First-principles data

| formula | symmetry | system | method | surface ionisation energy by DD-RSH-CAM [eV] | surface electron affinity by DD-RSH-CAM [eV] | experimental value |
|---|---|---|---|---|---|---|
| wurtzite CdS | - | (10-10) surface plane, atoms: as cut | DD-RSH-CAM, as a correction to r²SCAN+rVV10 | 6.07 | 3.20 | CdS (P63mc): surface ionisation energy = 7.26 eV (photoemission), surface electron affinity = 4.8 eV (single crystal, photoemission) |
| tetragonal BaO2 | I4/mmm, no. 139 | (001) surface plane, against: CdTe | DD-RSH-CAM, as a correction to r²SCAN+rVV10 | 6.68 | 1.02 | - |